First-principles data

Formula & Symmetry & System & Theory & Remark & Result & observed \\
\hline
orthorhombic Er$_3$O$_2$F$_5$ & Pnma & temperature: 600 K & r2SCAN & - & median heat-carrier MFP 7.1 nm; median group speed of heat-conducting phonon modes 2.3 km/s; median phonon lifetime (heat-carrying modes) 2.9 ps & - \\
tetragonal La$_4$In$_3$Ga & P4/mmm & - & r2SCAN & - & volume-specific absorption cross-section σ$_{abs}$/V of a small sphere in H₂O (400–700 nm) 18 μm²/μm³; volume-specific absorption cross-section σ$_{abs}$/V of a small sphere in H₂O (700–1350 nm) 4.0 μm²/μm³ & - \\
tetragonal GeSi$_3$ & P$\bar{4}$m2 & - & r2SCAN & - & pressure coefficient of the band gap dE_g/dP -21.5 meV/GPa; calculated volume deformation potential of the band gap a$_V$ 1.96 eV; calculated V(∂E$_g$^dir/∂V) 1.73 eV; bulk modulus of elasticity 90.9 GPa & - \\
tetragonal Hg$_3$BeS$_4$ & I$\bar{4}$2m & - & HSE06 & - & calculated E$_g$^dir 1.39 eV; theoretical density 6.87 g/cm^3; signed distance to the hull of all other phases (positive above) 33 meV/atom & - \\
KNa2AsBr6 & R3 & - & r2SCAN+rVV10 & - & average atomic basin volume of potassium from Bader analysis 21.6 Å³; average atomic basin volume of sodium from Bader analysis 9.6 Å³; average atomic basin volume of arsenic from Bader analysis 16.1 Å³; average atomic basin volume of bromine from Bader analysis 41.0 Å³ & - \\
tetragonal Y$_2$MnIr$_4$Si$_3$ & P$\bar{4}$m2 & $\mathrm{V_{Y}}$[0] center, 30-atom supercell, referenced to the pure elements & PET-OMat-S (machine-learned potential) & not the ground state & energy of formation 4.23 eV & - \\
amorphous Zn59Si21W20 oxide & - & - & r2SCAN+rVV10 & a learned potential made the glass & constant-volume specific heat (harmonic approximation, 100 K) 0.207 J g⁻¹ K⁻¹; constant-volume specific heat (harmonic approximation, 150 K) 0.291 J g⁻¹ K⁻¹; constant-volume specific heat (harmonic approximation, 200 K) 0.355 J g⁻¹ K⁻¹; constant-volume specific heat (harmonic approximation, 250 K) 0.404 J g⁻¹ K⁻¹; constant-volume specific heat (harmonic approximation, 300 K) 0.442 J g⁻¹ K⁻¹; constant-volume specific heat (harmonic approximation, 400 K) 0.495 J g⁻¹ K⁻¹ & - \\
Ag2NiMnO4 & P2/m & - & r2SCAN+U & - & electron effective mass m$_e$* along the b direction 0.67 m0; electron effective mass along an axis tilted 4 degrees from [10$\bar{1}$] 1.4 m0; electron effective mass along an axis tilted 8 degrees from [101] 1.6 m0 & - \\
orthorhombic WSiO$_5$ & Pnma & - & r2SCAN & - & bulk modulus K 166 GPa & - \\
As2Se3 & P-1 & Al on As's site & HSE06 & further charges may be stable & (0/−) thermodynamic transition level above the valence band edge 1.19 eV; (0/−) thermodynamic transition level below the conduction band edge 0.71 eV; (−/2−) thermodynamic transition level above the valence band edge 1.61 eV; (−/2−) thermodynamic transition level below the conduction band edge 0.30 eV & - \\
tetragonal PdAgGa$_2$ & P4/mmm & - & mBEEF & - & V/N 15.4 Å³/atom & - \\
orthorhombic CaLaSi$_2$ & Amm2 & - & HSE12 & - & lowest zone-centre optic mode frequency (negative when imaginary) 149.1 cm^-1 & - \\
hexagonal La$_3$Y$_2$Sn$_3$ & P6$_3$/mcm & - & SCAN+rVV10 & - & DOS within ~0.4 eV of E$_F$ 0.871 states/eV per atom & - \\
monoclinic CuGaTeS & Cc & conduction electrons & HSE06 + SOC & - & maximum power factor per unit relaxation time (PF/τ) at 300 K 5.9 ×10¹⁰ W/(m K² s); maximum power factor per unit relaxation time (PF/τ) at 600 K 24 ×10¹⁰ W/(m K² s); maximum power factor per unit relaxation time (PF/τ) at 900 K 46 ×10¹⁰ W/(m K² s) & - \\
tetragonal YCuGa$_5$ & P4/mmm & - & HSE06 & - & lowest zone-centre optic mode frequency (negative when imaginary) 69.97 cm^-1 & - \\
(110) orthorhombic K$_2$AuSb surface & Cmcm & outermost layer half a plane of K, subsurface Sb, from the bulk band edges & r2SCAN+rVV10 & - & surface ionization potential 2.56 eV & - \\
tetragonal SrMgZn$_3$ & I$\bar{4}$m2 & - & PET-MAD-S 1.6 (machine-learned potential) & - & lowest zone-centre optic mode frequency (negative when imaginary) 98.65 cm^-1 & - \\
Ba2Sr2As2O & I4/mmm & - & HSE06 & - & calculated E$_g$^dir 1.19 eV; calculated fundamental gap including spin–orbit effects 1.07 eV; calculated E$_g$^dir (with SOC) 1.07 eV & - \\
monoclinic Sr$_2$MnSn$_2$O$_8$ & C2/m & temperature: 600 K & r2SCAN+U & - & third-order force as a percentage of the second-order force for classical thermal displacements 21; Γ$_{4ph}$ as a percentage of Γ$_{total}$ for heat-carrying phonons 7; percentage contribution of tunneling to thermal conductivity 8 & - \\
monoclinic Hg$_2$In$_2$PaI$_6$ & C2/m & - & r2SCAN+rVV10 & - & electric field gradient (EFG) V$_{zz}$ at indium nuclei 4.14 ×10²¹ V/m²; In-site field-gradient asymmetry parameter 0.81; magnitude of the In quadrupole coupling constant 77.3 MHz; highest-frequency In NQR line 12.2 MHz & - \\
orthorhombic FeSb$_2$ & Pnnm & - & LDA & - & V/N 19.2 Å³/atom & volume 20.32 Å³/atom (diffraction) \\
hexagonal Ta$_2$ZnC & P6$_3$/mmc & - & r2SCAN & - & calculated fundamental gap including spin–orbit effects 0.00 eV & - \\
orthorhombic LuCmSe$_3$ & Cmcm & - & HSE06 & - & calculated E$_g$^dir 1.16 eV; calculated fundamental gap including spin–orbit effects 1.09 eV & - \\
rhombohedral CsFeF$_6$ & R$\bar{3}$ & - & PET-OMat-S (machine-learned potential) & - & isotropic shear modulus μ (Hill approximation) 5.58 GPa; polycrystalline Young's modulus (Hill) 14.55 GPa; elastic tensor component C$_{11}$ 25.56 GPa; elastic tensor component C$_{12}$ 6.08 GPa; elastic tensor component C$_{13}$ 5.83 GPa; elastic tensor component C$_{33}$ 24.83 GPa & - \\